[r2SCAN+U] CuCoGaF6 (P-31c): average Cu vibrational frequency ω_av = 99 cm^-1, average Co vibrational frequency ω_av = 210 cm^-1, average Ga vibrational frequency ω_av = 248 cm^-1, average F vibrational frequency ω_av = 298 cm^-1
[r2SCAN+U] NiPtO4 (Cmmm), 600 K: a-axis lattice thermal conductivity of a single 100 nm grain = 7.3 W/m·K, intragrain lattice thermal conductivity along b for a grain size of 100 nm = 3.9 W/m·K, κ_L along c in a single 100 nm grain = 23 W/m·K
[the study of doping limits (r2SCAN, against HSE06's band edges)] Y3InO6 (R-3): E_CBM − E_pin for n-type doping = 0.85 eV, p-type doping limit relative to the valence band maximum = 0.67 eV
[r2SCAN with HSE06 band edges] Sr3Ga4O9 (P-1), point defect Ga_i, defect formation energy minimized over growth conditions (remark: further charges may be stable): formation energy ΔE_f with the Fermi level at the center of the bandgap = 0.08 eV
[hybrid DFT (HSE06)] Ag0.75Cu2.25PS4 (Pmn2_1), random solid solution: energy gap E_g from the VBM to the CB valley at k ≈ (0, 0, 0.4) = 2.38 eV
[r2SCAN with HSE06 band edges] Sn deposited on a-ZrO2 (remark: a learned potential made the glass; doubtful): hole barrier height = 3.784 eV
[DFT (r2SCAN)] spinel AgInCr4S8, 600 K: median mean free path Λ of thermal energy carriers = 65 nm, median v_g (heat carriers) = 2.6 km/s, median τ_ph (heat carriers) = 27 ps
[DFT-PBEsol] Ba3Cu6SiGe2 (C2/m), biaxially strained by +1.5% in the (001) plane: average volume per atom = 21.6 Å³/atom
[hybrid DFT (HSE06)] Nb2O5 glass, point defect Ru_Nb (remark: this method failed its lab check; a learned potential made the glass): standard deviation over sites of the +1/0 transition level above the valence band edge = 0.33 eV, standard deviation over sites of the 0/-1 transition level above the valence band edge = 0.28 eV, standard deviation over sites of the -1/-2 transition level above the valence band edge = 0.22 eV, standard deviation over sites of the -2/-3 transition level above the valence band edge = 0.31 eV, standard deviation over sites of the 0/-2 transition level above the valence band edge = 0.20 eV
[DFT (r2SCAN)] Cs2LiHg3F12 (R-3): E_above_hull = 0.0 meV atom⁻¹, cohesive energy (E_coh) = 2.76 eV per atom, ρ = 5.91 g/cm^3, ΔH_f (incl. SOC) = -1.943 eV per atom
[DFT (r2SCAN)] Zr2PdNiZn2In2 (P-4m2): electronic DOS in a window of about ±0.2 eV centered on the Fermi energy = 0.356 states/eV per atom
[DFT (LDA)] Sr2CuO2Br2 (I4/mmm): net magnetic moment μ = 0.00 μB/atom
[DFT (r2SCAN)] LaPd2GeP (I4mm): ħω_p = 4.59 eV, v_F,rms = 6.28 ×10⁵ m/s, resistivity–mean free path product (ρλ) = 15.0 ×10⁻¹⁶ Ω m², ω_p,min = 4.17 eV, maximum Drude plasma frequency = 5.33 eV, figure of merit ρλ along the optimal transport axis = 11.9 ×10⁻¹⁶ Ω m²
[DFT-PBEsol] La2Sc2InN5 (R3m), in the Y2Sc2InN5 lattice: computed direct gap E_g,dir = 0.302 eV
[DFT (r2SCAN)] Pt2MnGe (Cmcm): size of the spin moment per manganese atom with spin-orbit interaction included = 4.14 μ_B, net spin moment with SOC = 4.28 μB per formula unit
[GW (G0W0 from HSE06)] AsN2F5 (Immm): computed band gap E_g = 10.55 eV
[r2SCAN+rVV10 with HSE06 band edges] film of monoclinic ScTaO4(110) on cubic CdSe(110): valence-band edge of ScTaO4 above that of CdSe = -2.26 eV, conduction-band edge of ScTaO4 above that of CdSe = 2.14 eV
[DFT (r2SCAN)] alpha-Sr3(PO4)2 (R-3m), (10-11) surface, ending in half a plane of Sr over Sr and O: Sr surface-atom displacement along the outward normal, referenced to the slab center = -0.49 Å
[r2SCAN+rVV10] TlAuPuTe3 (Cmcm): E_above_hull = 9 meV atom⁻¹, cohesive energy (E_coh) = 3.61 eV per atom, ρ = 9.27 g/cm^3
[r2SCAN+rVV10] TlGaCl4 (Pnma): hydrostatic pressure coefficient of the energy gap = -67.9 meV/GPa, computed V(dE_g/dV) = 1.14 eV, computed dE_g^dir/d ln V = 1.06 eV, bulk modulus = 16.8 GPa
[r2SCAN+rVV10] K3Y3USe8 (R-3m): in-plane electron effective mass m*_ab = 6.4 mₑ
[DFT (r2SCAN)] V4MoFe3 (Pmmm): ρλ along the worst axis = 10.2 ×10⁻¹⁶ Ω m², transport spin polarisation = -6 %
[PBEsol+DMFT at 600 K] Cu7In6TiO14 (R-3), double counting: following, bands: pbesol, kelvin: 600: magnetic-ion PDOS normalized to the total DOS at the poorer DMFT gap edge (0 when the gap is absent or determined by a wide band) = 0.00 %
[hybrid DFT (HSE06)] Pd3P2S8 (P-3m1): computed smallest valence-to-conduction band separation at the same k-point = 2.79 eV, computed electronic band gap E_g with SOC included = 2.52 eV [measured: band gap 2.0 eV (trigonal layered kagome, single crystal, optical transmittance)]
[DFT (r2SCAN)] CuInHfSe3 (P2_1/m): absolute value of eQV_zz/h at the indium nucleus = 39.2 MHz, In NQR frequency ν_NQR (highest line) = 6.44 MHz, EFG tensor eigenvalue V_zz for Hf = -6.20 ×10²¹ V/m², (V_xx − V_yy)/V_zz at the Hf site = 0.40, absolute value of eQV_zz/h at the hafnium nucleus = 505 MHz, Hf NQR frequency ν_NQR (highest line) = 106 MHz
[DFT (r2SCAN)] (10-10) YbAuIn surface (P-62m), 20.2 Å thin film: electron work function = 3.32 eV
[vdW-DF-cx] AlNbO4 (P2_12_12): formation energy from the elements = -2.95 eV per atom
[rev-vdW-DF2] Mg2CdZnO4 (I-42m), +1.6% biaxial strain in the (001) plane: average volume per atom = 13.1 Å³/atom
[DFT (r2SCAN)] ScPtSn (P-62m), 119Sn Mössbauer spectroscopy: isomer shift (IS) at the Sn site relative to CaSnO3 or SnO2 = 1.56 mm/s, Sn quadrupole splitting = 0.71 mm/s, EFG tensor eigenvalue V_zz for Sn = -8.12 ×10²¹ V/m², (V_xx − V_yy)/V_zz at the Sn site = 0.54
[DFT (r2SCAN)] Zr2Ni2In (P4_2/mnm): In 5p orbital occupancy per atom = 2.5, occupied In 5p band centre relative to E_F = -2.77 eV
[r2SCAN+rVV10 and HSE06] AuSnF6 (P-1): ε(0) = 5.9
[r2SCAN+SOC] CaZr(BO3)2 (R-3), hole-type charge carriers: maximum S²σ/τ at 300 K = 20 ×10¹⁰ W/(m K² s), maximum S²σ/τ at 600 K = 31 ×10¹⁰ W/(m K² s), maximum S²σ/τ at 900 K = 32 ×10¹⁰ W/(m K² s)